## RbScO2 (space group #194)
AFQMC on the volume (with the RPA's size correction and r2SCAN's curve) results
AFQMC equilibrium volume: 14.50 Å^3/atom
B0 (AFQMC): 106 GPa
lab value: volume = 14.63 Å³/atom (diffraction)